Computed values

r2SCAN+U+rVV10 run on chromium tetrafluoride (CrF4) (space group C2/c, No. 15), (100) surface plane, top layer F, then F and CrF finished: on-site magnetic moment μ of the outermost Cr atoms = 1.55 μB
r²SCAN run on PtVS2 (space group R-3m) finished: V-projected spin moment magnitude from a calculation with spin-orbit coupling = 0.56 μB
r²SCAN run on 2H delafossite copper gallium oxide (remark: doubtful) finished: directional harmonic mean hole mass ⟨1/m_h*⟩⁻¹ = 3.608 m0
the Bethe-Salpeter equation (on r2SCAN's bands) run on KNdTi2O6 (space group Fm-3m), gap: G0W0 finished: Bethe-Salpeter binding energy E_b of the first singlet exciton = 0.280 eV, splitting between the lowest singlet and the first non-dark singlet = 0.000 meV, exciton singlet–triplet splitting = 9.2 meV
r²SCAN run on LaRh2GaP (lanthanum rhodium gallium phosphide) (space group P4/nmm, No. 129) finished: K_0 = 148 GPa
PBEsol run on Na2GeBr2Cl2 (space group Cmmm, No. 65), uniaxially strained by +1% along [010] finished: calculated energy band gap = 2.72 eV
r²SCAN run on Hf5Ge2Si2 (space group Cmce, No. 64) finished: E_form = -0.79 eV atom⁻¹
PBEsol run on Bi2GeS (space group I-42d, No. 122) finished: calculated energy band gap = 0.00 eV
an optimally tuned hybrid run on NdScO3 (space group Pnma), on the r2SCAN structure (remark: 4f levels left out) finished: calculated energy band gap = 6.75 eV; vs experimental value: NdScO3 (Pnma): optical gap 5.52 eV (extrapolated as a direct edge, at an unstated temperature, by spectroscopic ellipsometry, on a film)
r²SCAN run on Pd2Ag4Au3 (space group C2/m) finished: E_form = -0.12 eV atom⁻¹
r²SCAN run on BaPdH3 (barium palladium hydride) (space group P63/mmc, No. 194) finished: ρ = 5.68 g cm⁻³, energy above the lowest-energy combination of other phases = 124 meV atom⁻¹, cohesive energy per atom = 3.06 eV atom⁻¹, Fermi-level density of states = 0.37 per eV per atom
r2SCAN+rVV10 run on HgZnSe2 (mercury zinc selenide) (space group Pmn21, No. 31) finished: elastic constant C11 = 83.3 GPa, elastic constant C12 = 51.1 GPa, elastic constant C13 = 37.6 GPa, elastic constant C22 = 90.7 GPa, elastic constant C23 = 38.7 GPa, elastic constant C33 = 99.1 GPa
r2SCAN+U+rVV10 run on C6H24Ba2N2NiO24 (space group P-1) finished: m(Ni) = 1.72 μB
HSE06 run on Ba4FeRe2O12 (space group C2/m) finished: maximum absolute local magnetic moment on Fe (atomic-sphere integration) = 3.50 μB
r2SCAN+rVV10 with HSE06 band edges run on copper aluminum oxide (11-20) (P63/mmc) deposited on germanium dioxide (10-10) (P3121) finished: E_v(CuAlO2) - E_v(GeO2) = 2.87 eV, E_c(CuAlO2) - E_c(GeO2) = 0.941 eV
r2SCAN with HSE06 band edges run on Rb4Mg3H10 (space group Cmce), Sc on Mg's site, site 8f at 0 0.12 0.84, in equilibrium with the phases into which the crystal would decompose finished: defect formation energy at the valence band maximum (q = +1) = -1.56 eV, defect formation energy at the valence band maximum (q = 0) = 1.30 eV, defect formation energy at the valence band maximum (q = -1) = 5.49 eV, defect formation energy at the valence band maximum (q = -2) = 10.39 eV
r²SCAN run on Ca-Mg-Cu compound Ca3Mg2Cu7 (space group R-3m, No. 166) finished: free-carrier plasma frequency = 5.04 eV, √⟨v_F²⟩ = 5.82 ×10⁵ m/s, bulk resistivity × electron mean free path = 13.1 ×10⁻¹⁶ Ω m², minimum plasma frequency = 4.63 eV, largest intraband plasma frequency = 5.79 eV, product of resistivity and electron mean free path along the most favourable axis = 9.93 ×10⁻¹⁶ Ω m²
r²SCAN run on YRhGe2 (yttrium rhodium germanide) (space group Immm, No. 71) finished: modulus of elasticity in shear = 55 GPa, modulus of elasticity in tension = 143 GPa
r2SCAN+U+rVV10 run on MnH2I5 (space group P1) finished: m_h* (5° from b) = 0.93 m0, m_h* at 19° from [1−11] = 13 m0
r²SCAN run on Pd-In-Bi compound Pd15InBi4 (space group P4/mmm, No. 123) finished: N(E_F) including spin-orbit coupling = 0.60 per eV per atom
r2SCAN+rVV10 run on amorphous Hf79La21 oxynitride with 7% N (remark: a learned potential made the glass; this method failed its lab check; its conductivities tend to be low) finished: thermal conductivity at 600 K from Allen-Feldman theory = 0.879 W m-1 K-1
r²SCAN run on CaAg2Te2 (space group P-3m1), (10-11) surface finished: surface IP = 4.78 eV
r2SCAN with HSE06 band edges run on Ag2Zr(SeO3)2F2 (space group Cmce), S on F's site, site 8f at 0 0.09 0.12, in equilibrium with the phases into which the crystal would decompose (remark: further charges may be stable) finished: defect formation enthalpy with the Fermi energy at midgap = 5.06 eV
r2SCAN+U run on SrCr2O4 (strontium chromium oxide) (space group Pnma, No. 62) finished: b-axis electron effective mass = 1.4 m0, effective electron mass in the c direction = 2.1 m0, conduction-band effective mass along a = 9.8 m0
r2SCAN+rVV10 shifted to the HSE06 gap run on CuSiF6·4H2O (space group P21/c) finished: direct absorption onset at α = 1 μm⁻¹ = 6.23 eV, calculated offset of the absorption onset above the band gap = 1.12 eV, direct absorption onset at α = 10 μm⁻¹ = 7.29 eV, α_dir(589 nm) = 0.00 per μm, ideal solar cell efficiency η (thickness L = 0.5 μm, direct absorption) = 0.0 %
r2SCAN+rVV10 run on P4/mbm Nb3B2(100) on Pm-3m Ca3SnO(110) (remark: this method failed a lab check: work of separation) finished: work of separation (WoS) = 1.81 J/m²
r²SCAN run on CuBeSi3 (space group R3m) finished: total magnetic moment per atom = 0.00 Bohr magnetons per atom
r²SCAN run on K2InSi4O10(OH) (space group P21/m, No. 11) finished: b-axis electron effective mass = 0.49 m0, conduction-band effective mass at 8° from [10−1] = 0.51 m0, conduction-band effective mass at 9° from [101] = 0.53 m0
r2SCAN+rVV10 run on Mg3Si4O10(OH)2 (space group P-1, No. 2) finished: calculated monolayer band gap = 6.28 eV
HSE06 run on CuZn2GaTe4 (space group I-42m) finished: κ_L along a at 300 K (HSE06, BTE) = 10.51 W m-1 K-1, κ_L along b at 300 K (BTE, HSE06) = 10.51 W m-1 K-1, lattice part of the thermal conductivity parallel to c at 300 K (Boltzmann transport theory, HSE06 hybrid DFT) = 10.98 W m-1 K-1, phonon MFP at 50% of cumulative κ_L at 300 K from the HSE06 Boltzmann transport equation = 183.3 nm, mean phonon thermal conductivity κ_ph at 300 K for isotopically pure material (Boltzmann transport, HSE06) = 10.90 W m-1 K-1, τ_4ph⁻¹/τ_tot⁻¹ for heat-carrying phonons at T = 300 K (HSE06, Boltzmann equation) = 14.8 %
r2SCAN+rVV10 run on Zr-Co-Al compound ZrCo5Al2 (space group R-3m, No. 166), at the lattice parameters of VCo5Al2 (remark: doubtful) finished: total magnetic moment per atom = 0.77 Bohr magnetons per atom
HSE06 run on VC2 (vanadium carbide) (space group P6/mmm, No. 191), at the lattice parameters of VB2 (remark: doubtful) finished: minimum optical phonon frequency ω_min at the Γ point (imaginary modes negative) = -576.6 cm-1